First-principles data

At the r2SCAN with HSE06 band edges level, the RhPb/4H-SiC(0001) metal-semiconductor junction (remark: this method failed its lab check) shows a Schottky barrier Φn of 0.86 eV and a Schottky barrier Φp of 2.27 eV.
At the r2SCAN+U level, BaLaNiNbO6 (P1) shows a magnetic moment of 0.00 Bohr magnetons per atom.
At the r2SCAN level, LuCuSi (P6_3/mmc) shows a V/N of 17.4 Å³/atom. In the lab, it shows a volume of 17.33 Å³/atom (diffraction).
At the r2SCAN level, Ti2NiSb2 (P6_3/mmc) shows a Ti 3d partial density of states at the Fermi level per eV per Ti atom of 0.87, a Ni 3d partial density of states at the Fermi level per eV per Ni atom of 0.26, a Sb 5s partial density of states at the Fermi level per eV per Sb atom of 0.005 and a Sb 5p partial density of states at the Fermi level per eV per Sb atom of 0.047.
At the AM05 level, Ga2B2As3Sb (P3m1) shows a formation energy per atom of 0.18 eV/atom.
At the r2SCAN level, MgBeS2 (101) (I-42d) (terminated by a half-occupied layer of S, with Mg beneath) shows a directionally averaged tensile surface stress of 0.3 N/m.
At the r2SCAN+rVV10 with HSE06 band edges level, a B3 aluminum antimonide (110)/rhombohedral KPrO2(10-14) heterostructure (remark: 4f levels left out) shows an Ev(AlSb) - Ev(KPrO2) of 1.87 eV and an Ec(AlSb) - Ec(KPrO2) of -1.60 eV.
At the r2SCAN level, Li3MgNiO2F3 (I4mm) shows a shear modulus of elasticity of 80 GPa and a Young's modulus of 194 GPa.
According to r2SCAN, Cu4InSn2Bi (Pmm2) has a V/N of 19.2 Å³/atom.
According to r2SCAN, Pr5Sn3 (P6_3/mcm) has a net magnetic moment excluding 4f moments of 0.69 μB per formula unit, a magnetisation excluding the 4f contribution of 0.031 T and a degree of spin polarisation at the Fermi energy in per cent (4f moments omitted) of -9.
At the r2SCAN+rVV10 level, YInTe2 (R-3m) shows an Y 4d orbital occupancy per atom of 1.9, an In 5s orbital occupancy per atom of 1.9, a centre of gravity of the occupied In 5s states with respect to the Fermi energy of -4.41 eV, an In 5p orbital occupancy per atom of 1.1, a Te 5s orbital occupancy per atom of 1.7 and a centre of gravity of the occupied Te 5s states with respect to the Fermi energy of -12.00 eV.
According to r2SCAN+rVV10, RaSr2S3 (P-3m1) has an effective mass of electrons in the (001) plane of 0.44 mₑ and an effective mass of electrons along the crystallographic c axis of 0.46 mₑ.
At the r2SCAN+U level, Li2NiMn2O6 (Cmce) shows a conduction-band effective mass of 7.10 mₑ.
At the r2SCAN level, ordered ZnGa4.5Al0.5 (P4/mmm) shows a plasma frequency of 11.14 eV, a vF,rms of 14.7 ×10⁵ m/s, a ρ0λ product of 6.09 ×10⁻¹⁶ Ω m², a lowest plasma frequency ωp of 10.74 eV, a maximum plasma energy ħω_p of 11.91 eV and a resistivity–mean free path product along the best axis of 5.32 ×10⁻¹⁶ Ω m².
At the PBEsol+SOC level, B2 LaTl shows a total e–ph coupling constant of 0.47, a partial λ of the lowest three phonon branches relative to λ_tot of 73 %, a Tc of 0.23 K, a superconducting critical temperature Tc (anisotropic calculation) of 0.41 K, a critical temperature Tc estimated with McMillan's equation of 0.30 K and a superconducting transition temperature from the Allen–Dynes formula of 0.30 K.
At the rVV10 level, sulfuric anhydride (P2_1/c) (biaxial ε∥ = +0.75%, (001) plane) shows a lowest optical-branch frequency at the BZ center (negative for an imaginary mode) of 46.18 cm⁻¹.